Simulation summary

Experimentally, Ta2Se (P4/nmm) has a Sommerfeld coefficient of 12.39 mJ/(mol K²) (from the low-temperature heat capacity, on a polycrystal). When Ta2Se (P4/nmm) is calculated with PBEsol with the coupling to phonons, the Sommerfeld constant γ is 10.21 mJ/(mol K²). We ran r²SCAN on Pt7ScSr2P3 (I-4m2) and found that its convex hull distance ΔE_hull is 0.0 meV/atom, its E_coh per atom is 5.54 eV atom⁻¹, its DOS at EF is 0.30 per eV per atom, its Sommerfeld constant without mass enhancement is 9.2 mJ/(mol K²), its density is 12.11 g cm⁻³ and its heat of formation with spin-orbit effects included is -1.080 eV atom⁻¹. When Al4Rh3Ni (P4/mmm) is calculated with r²SCAN, the convex hull distance ΔE_hull is 13 meV/atom, the E_coh per atom is 5.45 eV atom⁻¹, the DOS at EF is 0.38 per eV per atom, the Sommerfeld constant without mass enhancement is 7.20 mJ/(mol K²) and the density is 7.67 g cm⁻³. When BaCa2Mg2Sn2 (R-3m) is calculated with r²SCAN, the convex hull distance ΔE_hull is 87 meV/atom, the E_coh per atom is 2.85 eV atom⁻¹, the DOS at EF is 0.20 per eV per atom, the Sommerfeld constant without mass enhancement is 3.29 mJ/(mol K²), the density is 3.84 g cm⁻³ and the heat of formation with spin-orbit effects included is -0.548 eV atom⁻¹.